1. Ca2Mg5Si8O22(OH)2 (C2/m): DFT-HSE06 calculated VBM–CBM gap 6.8 eV
2. B₁₂H₁₂Zn (No. 2): DFT-HSE06 calculated Eg^dir 5.67 eV, calculated energy gap including spin-orbit interaction 5.64 eV
3. C₂H₆MnO₆P₂ (No. 2): r²SCAN+rVV10 volume 9 Å³ per atom [experiment: volume = 9.61 Å³/atom (298 K, diffraction)]
4. C₂CuNa (No. 123), +0.5% strain applied along the [100] axis: DFT-r2SCAN lowest optical-branch frequency at the BZ center (negative for an imaginary mode) 98.47 1/cm